DFT results

formula	space group	case	method	remark	result	experiment
BaAgCuF6	P312, no. 149	-	HSE06	-	computed band gap 1.42 eV	-
YRuCuGe2	I-4m2, no. 119	-	r²SCAN	-	magnetic moment 0.00 μB per atom	-
Ag2ZnGeS4	Pmn21, no. 31	p-type conduction	r²SCAN + spin-orbit coupling	The undoped crystal's own electrons and holes change the coefficient by 10 μV/K or more up to 10¹⁸ per cm³ at 900 K, and the second set's often at heavier doping and lower temperature too. Those values hang on the gap, and on giving electrons and holes the same relaxation time. r2SCAN usually makes a gap too narrow. HSE06 gives these bands a gap of 1.89 eV	highest power factor over relaxation time (300 K) 8.9 ×10¹⁰ W/(m K² s); highest power factor over relaxation time (600 K) 24 ×10¹⁰ W/(m K² s); highest power factor over relaxation time (900 K) 34 ×10¹⁰ W/(m K² s)	-
cinnabar-type mercuric selenide	-	-	r²SCAN+rVV10	-	mean Bader basin volume (Hg) 24.8 Å³; mean Bader basin volume (Se) 27.4 Å³	-
Mg5(BO3)3F	Pnma, no. 62	-	r²SCAN	-	mean phonon frequency (Mg) 331 cm-1; mean phonon frequency (B) 901 cm-1; mean phonon frequency (O) 524 cm-1; mean phonon frequency (F) 328 cm-1	-
GaN/a-Si0.9Hf0.1O1.22N0.52 interface	-	-	r²SCAN	a learned potential made the glass	insulator density 2.963 g/cm³; insulator's optical permittivity 2.703	-
CrNbCN	P4/mmm, no. 123	+0.8% (001) biaxial strain	PBEsol	-	density of states within about 0.4 eV of the Fermi level 0.384 states/eV per atom; largest spin moment on one atom 2.364 μB; energy relative to the unstrained cell 2.258 meV/atom; mean in-plane stress, positive in tension 4.769 GPa	-
Rb2PbZr3O8	R3m, no. 160	-	r²SCAN shifted to the HSE06 gap	-	onset of direct absorption at 1 per μm 4.90 eV; computed onset above band gap 0.04 eV; onset of direct absorption at 10 per μm 5.09 eV; direct absorption at 589 nm 0.00 per μm; efficiency of an ideal solar cell 0.5 μm thick by direct absorption 0.0 %	-
Ag2CdSiS3Se	Cm, no. 8	-	r²SCAN	-	hole mass (harmonic mean over directions) 1.053 m_e	-
LaIn2Al	P4/mmm, no. 123	-	r²SCAN	-	states at the Fermi level 0.54 per eV per atom	-
HfTa(PO4)3	R3c, no. 161	-	r²SCAN	-	vibrational free energy (50 K) 93 meV/atom; vibrational free energy (100 K) 91 meV/atom; vibrational free energy (200 K) 83 meV/atom; vibrational free energy (298 K) 68 meV/atom; vibrational free energy (600 K) -8 meV/atom; vibrational free energy (1000 K) -159 meV/atom	-
β-lead(II) orthovanadate	-	-	r²SCAN	without LO-TO splitting	highest zone-center phonon 865 cm⁻¹	-
ScFeRh2	P4/mmm, no. 123	-	r²SCAN	-	mean Bader basin volume (Sc) 9.3 Å³; mean Bader basin volume (Fe) 11.7 Å³; mean Bader basin volume (Rh) 19.1 Å³	-
CaNi2Fe(PO4)3	Imma, no. 74	-	r²SCAN+U	-	electron mass (along a) 22 m_e; electron mass (along c) 36 m_e	-
Cs2NaNpBr6	Fm-3m, no. 225	-	r²SCAN+rVV10	-	magnetisation 0.13 T	-
belloite (Cu(OH)Cl)	-	-	r²SCAN+rVV10	-	elastic constant (C44) 31.3 GPa; elastic constant (C55) 29.0 GPa; elastic constant (C66) 18.3 GPa; elastic constant (C15) -1.5 GPa; elastic constant (C25) -7.5 GPa; elastic constant (C35) -10.2 GPa	-
PbMn2I6	C2/m, no. 12	2D sheet, 2-layer stack	r²SCAN+D3(BJ)	-	cleavage energy 0.19 J/m²	-
BaAu2Si2	I4/mmm	-	r²SCAN	-	mean interband ε2 from 800 to 2500 nm 15	-
La3RuSb	Pnma, no. 62	-	r²SCAN+rVV10	-	field gradient Vzz (Ru) 10.4 ×10²¹ V/m²; field gradient's asymmetry (Ru) 0.87; quadrupole coupling size (Ru) 115 MHz; highest NQR line (Ru) 31.2 MHz; field gradient Vzz (Sb) -1.33 ×10²¹ V/m²; field gradient's asymmetry (Sb) 0.38	-
Pb2BeSTe2	I4/mmm, no. 139	-	SevenNet-0 (machine-learned potential)	-	elastic constant C11 30.81 GPa; elastic constant C12 9.47 GPa; elastic constant C13 -0.76 GPa; elastic constant C33 49.93 GPa; elastic constant C44 -0.21 GPa	-
LuIrSi	Pnma	-	r²SCAN	-	electrons per atom (filled shells, Si 3p) 2.9; band centre from the Fermi level (filled shells, Si 3p) -3.93 eV	-
HgCd3O4	Pmn21, no. 31	-	r²SCAN	-	electrons per atom (filled shells, Hg 5d) 9.9; band centre from the Fermi level (filled shells, Hg 5d) -5.11 eV; electrons per atom (filled shells, Cd 4d) 9.9; band centre from the Fermi level (filled shells, Cd 4d) -6.67 eV; electrons per atom (filled shells, O 2p) 5.3; band centre from the Fermi level (filled shells, O 2p) -2.20 eV	-
SbGa4As5	R3m, no. 160	-	r²SCAN	-	volume 24.8 Å³ per atom	-
HgZnS2	Cm, no. 8	-	r²SCAN	-	largest longitudinal e 0.51 C/m²; largest longitudinal d 7.7 pC/N; largest shear d 14.4 pC/N; size of hydrostatic d 0.5 pC/N; largest longitudinal g 58.2 mV m/N; largest thickness coupling k2 1.8 %	-
AuZr4N3	P63/mmc, no. 194	-	HSE06	-	computed band gap 0.00 eV	-
Ti3Mo2In	P4/mmm, no. 123	-	r²SCAN	-	interband ε2 (3 eV) 19; interband ε2 (5 eV) 12	-
Y3Mg2Pd3	P63/mcm, no. 193	-	r²SCAN	-	elastic constant (C11) 103 GPa; elastic constant (C12) 44.9 GPa; elastic constant (C13) 44.6 GPa; elastic constant (C33) 108 GPa; elastic constant (C44) 17.5 GPa	-
TlMgYCl6	P312, no. 149	-	B3PW91	-	computed smallest direct gap 6.272 eV	-
Cr2GeC	Cmcm	-	r²SCAN	-	density 6.51 g/cm³; energy above competing phases 149 meV/atom; cohesive energy 4.51 eV/atom; states at Fermi level 0.42 per eV per atom	Cr2GeC (211 MAX phase, P63/mmc): density = 6.9 g/cm³
PdNi3	C2/m, no. 12	magnetic ordering: ferromagnetic	HSE06	-	magnetic moment 0.76 μB per atom	Ni0.75Pd0.25 (alloy, Fm-3m): saturation moment per atom = 0.59 μB
Na2SrCaSb2	P-4m2, no. 115	superlattice period 3 + 3	HSE06	-	volume 35.2 Å³ per atom	-
Ni2GeSe3	Imm2, no. 44	-	r²SCAN	-	states at the Fermi level per eV per atom of its element (Ni 3d) 1.05; states at the Fermi level per eV per atom of its element (Ge 4s) 0.047; states at the Fermi level per eV per atom of its element (Ge 4p) 0.15; states at the Fermi level per eV per atom of its element (Se 4p) 0.33	-